When GaBAs2 in P-4m2 is calculated with DFT (PBEsol), the lowest ω$_{opt}$(Γ) (< 0 if imaginary) is 64.83 cm^-1, the direction-averaged CLTE at 300 K is 5.298 ppm/°C, the Grüneisen parameter at 300 K is 0.787, the C$_{p}$ at 300 K is 83.96 J/(mol K) and the standard entropy at 298.15 K is 99.48 J/(mol K).
We ran r2SCAN+rVV10, harmonic, at constant volume on Bi$_{2}$HgPb$_{2}$Te$_{5}$ in P$\bar{3}$m1, no. 164 and found that its harmonic vibrational heat capacity at 298 K calculated with r2SCAN is 247 J/(mol K).
We ran PET-MAD, harmonic (on a structure that the potential relaxed and DFT didn't) on CuNaSe in P4/nmm, no. 129 (element: Cu) and found that its upper-to-lower edge frequency ratio of the lowest phonon band gap (machine-learning potential, 1 if no gap) is 1, its ZPE (MLIP) is 23.7 meV atom⁻¹, its vibrational entropy at 298 K by a learned potential is 119.7 J/(mol K), its harmonic vibrational heat capacity at T = 298 K using a machine-learning force field (MLFF) is 72.3 J/(mol K), its MLIP-predicted mean copper phonon frequency is 91 cm^-1 and its MLIP-predicted per-axis RMS thermal displacement of Cu atoms at 298 K is 0.150 angstrom.
When CaRhH3 in Pm-3m (element: Rh) is calculated with r2SCAN, harmonic, at constant volume, the harmonic vibrational heat capacity at 298 K calculated with r2SCAN is 67.0 J/(mol K).
When BeCu in R$\bar{3}$m, no. 166 is calculated with PET-OMAD-S (machine-learned potential), the direction-averaged CLTE at 300 K is 14.76 ppm/°C, the Grüneisen parameter at 300 K is 1.677, the C$_{p}$ at 300 K is 42.28 J/(mol K) and the standard entropy at 298.15 K is 46.00 J/(mol K).
When rock-salt YS in Fm-3m is calculated with PET-OMAD-S (machine-learned potential), the direction-averaged CLTE at 300 K is 11.42 ppm/°C, the Grüneisen parameter at 300 K is 1.769, the C$_{p}$ at 300 K is 46.42 J/(mol K) and the standard entropy at 298.15 K is 59.56 J/(mol K).
We ran PET-OMAD-S (machine-learned potential) on half-Heusler PdSbSc and found that its lowest ω$_{opt}$(Γ) (< 0 if imaginary) is 166.4 cm^-1, its direction-averaged CLTE at 300 K is 10.02 ppm/°C, its Grüneisen parameter at 300 K is 1.612, its C$_{p}$ at 300 K is 72.06 J/(mol K) and its standard entropy at 298.15 K is 103.77 J/(mol K).
We ran PET-OMAD-S (machine-learned potential) on LaP$_{2}$Ru$_{2}$ in I4/mmm, no. 139 and found that its lowest ω$_{opt}$(Γ) (< 0 if imaginary) is 79.58 cm^-1, its direction-averaged CLTE at 300 K is 13.07 ppm/°C, its Grüneisen parameter at 300 K is 1.666, its C$_{p}$ at 300 K is 114.25 J/(mol K) and its standard entropy at 298.15 K is 151.80 J/(mol K).
We ran r2SCAN, quasi-harmonic to first order, at constant pressure on HScTe in P$\bar{6}$m2, no. 187 and found that its C$_{p}$(300 K) from r2SCAN is 57.0 J/(mol K).
When wurtzite ZnO in P63mc (at 8 GPa) is calculated with PET-OMAD-S (machine-learned potential), the lowest ω$_{opt}$(Γ) (< 0 if imaginary) is 76.11 cm^-1, the direction-averaged CLTE at 300 K is 0.540 ppm/°C, the Grüneisen parameter at 300 K is 0.100, the C$_{p}$ at 300 K is 39.26 J/(mol K) and the standard entropy at 298.15 K is 45.14 J/(mol K). As measured, ZnO (P63mc) at ambient pressure has a linear thermal expansion coefficient of 3 10⁻⁶/K (ceramic, 298 K, 0.5% porosity) and a Grüneisen parameter of 0.81. As measured, ZnO (hexagonal, P63mc) at ambient pressure has a heat capacity of 40.2 J/(mol K) (single crystal). As measured, ZnO (wurtzite, P63mc) at ambient pressure has a standard entropy of 43.9 J/(mol K).
When KNbS2 in P63/mmc is calculated with DFT (PBEsol), the lowest ω$_{opt}$(Γ) (< 0 if imaginary) is 52.88 cm^-1, the direction-averaged CLTE at 300 K is 10.08 ppm/°C, the in-plane (⊥ c) coefficient of linear thermal expansion at 300 K is 8.036 ppm/°C, the CTE ∥ c at 300 K is 14.18 ppm/°C, the Grüneisen parameter at 300 K is 1.260 and the C$_{p}$ at 300 K is 89.64 J/(mol K).
When Pb$_{3}$Se$_{2}$Te in P$\bar{3}$m1, no. 164 is calculated with DFT (PBEsol), the standard entropy at 298.15 K is 311.40 J/(mol K).
When C49-titanium disilicide (TiSi2) is calculated with PET-OMAD-S (machine-learned potential), the lowest ω$_{opt}$(Γ) (< 0 if imaginary) is 195.0 cm^-1, the direction-averaged CLTE at 300 K is 9.521 ppm/°C, the Grüneisen parameter at 300 K is 1.466, the C$_{p}$ at 300 K is 64.47 J/(mol K) and the standard entropy at 298.15 K is 60.96 J/(mol K). When TiSi2 (C49, Cmcm) is measured, the linear thermal expansion coefficient is 10.9 10⁻⁶/K (343 to 643 K, from film stress on Si and sapphire substrates, substrate curvature). When TiSi2 (Fddd) is measured, the heat capacity is 65.5 J/(mol K) (298.15 K) and the standard entropy is 61.1 J/(mol K) (298.15 K).
We ran r2SCAN+rVV10, harmonic on V$_{2}$O$_{5}$ (vanadium(V) oxide) in P2$_{1}$/m, no. 11 and found that its r2SCAN first phonon gap ω$_{top}$/ω$_{bottom}$ (no gap = 1) is 1.08, its r2SCAN ZPE is 78.8 meV atom⁻¹ and its r2SCAN vibrational entropy at 298 K is 120.4 J/(mol K). Experimentally, V2O5 (Pmmn) has a standard entropy of 130.6 J/(mol K) (298 K).
When Al$_{2}$CuRh in Fm$\bar{3}$m, no. 225 is calculated with PET-OMAD-S (machine-learned potential), the lowest ω$_{opt}$(Γ) (< 0 if imaginary) is 126.0 cm^-1, the direction-averaged CLTE at 300 K is 15.29 ppm/°C, the Grüneisen parameter at 300 K is 2.460, the C$_{p}$ at 300 K is 94.24 J/(mol K) and the standard entropy at 298.15 K is 121.72 J/(mol K).
When Ge5C3 in P-43m is calculated with PET-OMAD-S (machine-learned potential), the direction-averaged CLTE at 300 K is 5.202 ppm/°C, the Grüneisen parameter at 300 K is 0.931, the C$_{p}$ at 300 K is 153.60 J/(mol K) and the standard entropy at 298.15 K is 156.16 J/(mol K).
When BaHo$_{2}$NiO$_{5}$ in Immm, no. 71 is calculated with PBEsol, harmonic, at constant volume, the constant-volume heat capacity at 298 K (PBEsol, harmonic approximation) is 189.0 J/(mol K).
When BaSb in C2/m, no. 12 is calculated with r2SCAN+rVV10, harmonic, the r2SCAN first phonon gap ω$_{top}$/ω$_{bottom}$ (no gap = 1) is 1.38, the r2SCAN ZPE is 15.7 meV atom⁻¹ and the r2SCAN vibrational entropy at 298 K is 98.6 J/(mol K).
When WC-type molybdenum phosphide (MoP) (6 GPa) is calculated with PET-OMAD-S (machine-learned potential), the lowest ω$_{opt}$(Γ) (< 0 if imaginary) is 415.7 cm^-1, the direction-averaged CLTE at 300 K is 5.760 ppm/°C, the in-plane (⊥ c) coefficient of linear thermal expansion at 300 K is 7.570 ppm/°C, the CTE ∥ c at 300 K is 2.140 ppm/°C, the Grüneisen parameter at 300 K is 1.642 and the C$_{p}$ at 300 K is 42.00 J/(mol K).
When BaFPZn in P4/nmm, no. 129 (temperature: 300) is calculated with self-consistent phonons (a learned potential corrected by r2SCAN, on DFT's structure as the potential relaxed it when warm), the vibrational contribution to the free energy at 300 K by SCPH with an interatomic potential corrected to the r2SCAN level is -20.1 meV atom⁻¹, the vibrational entropy at 300 K from SCPH with an r2SCAN-corrected machine-learning potential is 132.4 J/(mol K) and the SCPH stabilisation temperature with a machine-learned force field corrected to the r2SCAN level is 0.0 K.
When zircon-type lutetium orthovanadate (LuVO4) (3 GPa) is calculated with DFT (PBEsol), the lowest ω$_{opt}$(Γ) (< 0 if imaginary) is 77.52 cm^-1, the direction-averaged CLTE at 300 K is 2.642 ppm/°C, the Grüneisen parameter at 300 K is 0.517, the C$_{p}$ at 300 K is 111.36 J/(mol K) and the standard entropy at 298.15 K is 121.08 J/(mol K). Measurements on LuVO4 (zircon, I41/amd) at ambient pressure find a linear thermal expansion coefficient of 6.34 10⁻⁶/K (298 to 1273 K, average over axes, high-temperature XRD).
When LiPF$_{6}$ (lithium hexafluorophosphate) in R$\bar{3}$, no. 148 is calculated with PBEsol, harmonic, at constant volume, the constant-volume heat capacity at 298 K (PBEsol, harmonic approximation) is 144.8 J/(mol K).
When Cl$_{4}$OPaTl in C2/m, no. 12 is calculated with r2SCAN+rVV10, harmonic, the r2SCAN first phonon gap ω$_{top}$/ω$_{bottom}$ (no gap = 1) is 1.3, the r2SCAN ZPE is 29.0 meV atom⁻¹ and the r2SCAN vibrational entropy at 298 K is 291.2 J/(mol K).
When Ba$_{2}$TiO$_{4}$ (barium orthotitanate) in C2/m, no. 12 is calculated with r2SCAN, harmonic, at constant volume, the harmonic vibrational heat capacity at 298 K calculated with r2SCAN is 143.5 J/(mol K). As measured, Ba2TiO4 (P21/c) has a heat capacity of 149.2 J/(mol K) (298.42 K).
We ran DFT (LDA) on rock-salt barium sulphide (BaS) and found that its direction-averaged CLTE at 300 K is 11.60 ppm/°C, its Grüneisen parameter at 300 K is 1.376, its C$_{p}$ at 300 K is 48.64 J/(mol K) and its standard entropy at 298.15 K is 77.32 J/(mol K). Experiment gives it a linear thermal expansion coefficient of 12 10⁻⁶/K (cubic, 298 to 1273 K), a heat capacity of 49.38 J/(mol K) (295 K, low-temperature calorimetry) and a standard entropy of 78.2 J/(mol K) (298.15 K, evaluated compilation).
When ThAuSi in P-6m2 is calculated with PBEsol, harmonic, the top-to-bottom frequency ratio of the lowest-lying gap in the PBEsol phonon spectrum (1 when there is no gap) is 1.75, the harmonic ZPVE at the GGA-PBEsol level is 27.5 meV atom⁻¹, the S$_{vib}$ (298 K, PBEsol) is 119.4 J/(mol K) and the constant-volume heat capacity at 298 K (PBEsol, harmonic approximation) is 70.5 J/(mol K).
When Ca$_{2}$IP in R$\bar{3}$m, no. 166 is calculated with DFT (PBEsol), the lowest ω$_{opt}$(Γ) (< 0 if imaginary) is 70.63 cm^-1, the direction-averaged CLTE at 300 K is 18.27 ppm/°C, the in-plane (⊥ c) coefficient of linear thermal expansion at 300 K is 15.76 ppm/°C, the CTE ∥ c at 300 K is 23.29 ppm/°C, the Grüneisen parameter at 300 K is 1.461 and the C$_{p}$ at 300 K is 96.48 J/(mol K).
We ran PBEsol, harmonic on ZrSiP2N6 in C2/c and found that its top-to-bottom frequency ratio of the lowest-lying gap in the PBEsol phonon spectrum (1 when there is no gap) is 1.15, its harmonic ZPVE at the GGA-PBEsol level is 104.9 meV atom⁻¹, its S$_{vib}$ (298 K, PBEsol) is 104 J/(mol K) and its constant-volume heat capacity at 298 K (PBEsol, harmonic approximation) is 144 J/(mol K).
We ran PBEsol, quasi-harmonic to first order, at constant pressure, with the electrons' part, if any on elpasolite-type F$_{6}$FeK$_{2}$Li in Fm$\bar{3}$m, no. 225 and found that its C$_{p}$ at 300 K (PBEsol) is 236 J/(mol K).
When altaite (lead(II) telluride) (PbTe) is calculated with DFT (PBEsol), the direction-averaged CLTE at 300 K is 18.11 ppm/°C, the Grüneisen parameter at 300 K is 1.993, the C$_{p}$ at 300 K is 50.96 J/(mol K) and the standard entropy at 298.15 K is 108.48 J/(mol K). Experimentally, it has a linear thermal expansion coefficient of 19.6 10⁻⁶/K (powder, 300 K, smoothed fit to measured a(T), Rietveld refinement), a Grüneisen parameter of 2.03 (rocksalt, X-ray diffraction), a heat capacity of 50.7 J/(mol K) (NaCl type, 300 K) and a standard entropy of 110 J/(mol K) (298 K).
When SrZn$_{5}$ in P6/mmm, no. 191 is calculated with PET-OMAD-S (machine-learned potential), the lowest ω$_{opt}$(Γ) (< 0 if imaginary) is 91.50 cm^-1, the direction-averaged CLTE at 300 K is 22.86 ppm/°C, the in-plane (⊥ c) coefficient of linear thermal expansion at 300 K is 26.40 ppm/°C, the CTE ∥ c at 300 K is 15.79 ppm/°C, the Grüneisen parameter at 300 K is 1.897 and the C$_{p}$ at 300 K is 150.60 J/(mol K).
We ran a learned potential, harmonic, at constant volume, on a structure that the potential relaxed and DFT didn't on AgSb5S8 in P-1 and found that its harmonic vibrational heat capacity at T = 298 K using a machine-learning force field (MLFF) is 325 J/(mol K).